DFT results

| crystal | symmetry | system | functional | calculated band gap Eg [eV] | experiment |
|---|---|---|---|---|---|
| Sc4N2S3 | No. 52 | - | DD-r2SCANH | 3.20 | - |
| AuFe3N | No. 221 | - | r²SCAN | 0.00 | - |
| (001)-oriented orthorhombic CaCl2 surface | No. 58 | d_slab = 6.2 Å | HSE | 5.90 | bulk CaCl2 (Pnnm): band gap 10.5 eV (single crystal, XPS and quantum yield) |
| Li6AsF3 | No. 63 | - | HSE | 2.94 | - |
| Cu2Rh13 | No. 139 | - | r²SCAN | 0.00 | - |
| TiO2 (anatase) | - | (110) surface plane, d_slab = 6.7 Å | GGA-PBE | 2.18 | bulk TiO2 (anatase, I41/amd): band gap 3.2 eV (bulk) |
| wurtzite AlN | No. 186 | (0001)-plane biaxial strain: +1%, cell clamped out of plane | HSE06@PBE | 5.28 | unstrained AlN (hexagonal, P63mc): band gap 6.0 eV |
| clinoenstatite-type MgGeO3 | - | - | HSE06@PBE | 4.32 | MgGeO3 (Pbca): optical gap 5.68 eV (polycrystal, 295 K, diffuse reflectance) |